Task: estimate the the RPA on formation and cohesion (on r²SCAN's orbitals) result for Sn2Ga3Ir6B2 (space group P-62m).
Answer: cohesive energy E_coh from ACFDT-RPA 5.74 eV/atom

Task: estimate the the RPA on formation and cohesion (on r²SCAN's orbitals) result for magnesium antimonate (space group P42/mnm).
Answer: cohesive energy E_coh from ACFDT-RPA 4.37 eV/atom and formation energy in the random phase approximation -1.98 eV/atom
Experimentally, MgSb2O6 (P42/mnm) has a formation enthalpy of -2.007 eV/atom (bystromite (tetragonal), powder, 298.15 K, high-temperature oxide melt solution calorimetry).

Task: estimate the the RPA on formation and cohesion (on r²SCAN's orbitals) result for ordered Ba0.5Ca0.5B2C2 (space group P2/c).
Answer: cohesive energy E_coh from ACFDT-RPA 5.72 eV/atom and formation energy in the random phase approximation -0.31 eV/atom